Calculated properties

[r²SCAN with spin-orbit coupling] Hg₂AlPSe₂ in #44: r2SCAN+SOC band gap = 0.61 eV
[r²SCAN with spin-orbit coupling] TlGaSn₂Se₆ in #1: r2SCAN+SOC band gap = 1.93 eV; vs observed: TlGaSn2Se6 (trigonal, R3): band gap 1.86 eV
[r²SCAN with spin-orbit coupling] half-Heusler TaRhSn: r2SCAN+SOC band gap = 1.12 eV
[r²SCAN with spin-orbit coupling] KBiP2S6 in P21: r2SCAN+SOC band gap = 1.83 eV; vs observed: optical gap 2.3 eV (give or take 0.1, at room temperature, by diffuse reflectance, on a powder)
[r²SCAN with spin-orbit coupling] Hg₂SnSe₄ in #82: r2SCAN+SOC band gap = 0.37 eV
[r²SCAN with spin-orbit coupling] LiBeSb in #62: r2SCAN+SOC band gap = 0.51 eV
[r²SCAN with spin-orbit coupling] AuInSnTe₄ in #82: r2SCAN+SOC band gap = 0.16 eV
[r²SCAN with spin-orbit coupling] BiSbTeS₂ in #160: r2SCAN+SOC band gap = 0.30 eV
[r²SCAN with spin-orbit coupling] LiCaBi in P-62m: r2SCAN+SOC band gap = 0.58 eV
[r²SCAN with spin-orbit coupling] LiGaTeCl₂ in #31: r2SCAN+SOC band gap = 2.56 eV
[r²SCAN with spin-orbit coupling] Al₄AsP₃ in #6: r2SCAN+SOC band gap = 2.06 eV
[r²SCAN with spin-orbit coupling] NaLi₂Sb in #225: r2SCAN+SOC band gap = 1.00 eV
[r²SCAN with spin-orbit coupling] IrAsS in #31: r2SCAN+SOC band gap = 1.11 eV